Experimental results

## SiO2 (P3121, 298 K): Enthalpy of transition from alpha-quartz (P3121) to low cristobalite (P41212) at 298 K, per mole of SiO2, as H(cristobalite) minus H(quartz); positive means cristobalite lies higher
Lab-measured results
value: 2.84 kJ/mol

## NaNbO3 (R3c, powder): Enthalpy of ilmenite (R-3) NaNbO3 minus that of the stable orthorhombic perovskite form (the room-temperature phase, not R3c), per mole of NaNbO3; positive means the ilmenite is metastable; uncertainty 1.3 kJ/mol
Lab-measured results
value: 5.5 kJ/mol

## ZnO (P63mc, nanostructure, 298.15 K): Standard enthalpy of the wurtzite to rocksalt transition at 298.15 K and ambient pressure, rocksalt minus wurtzite (positive: rocksalt lies higher), for nanocrystalline ZnO
Lab-measured results
value: 11.7 kJ/mol

## SiO2 (P41212, cristobalite, 298 K): SiO2(quartz) -> SiO2(cristobalite) at 298 K, per mole SiO2
Lab-measured results
value: 2.84 kJ/mol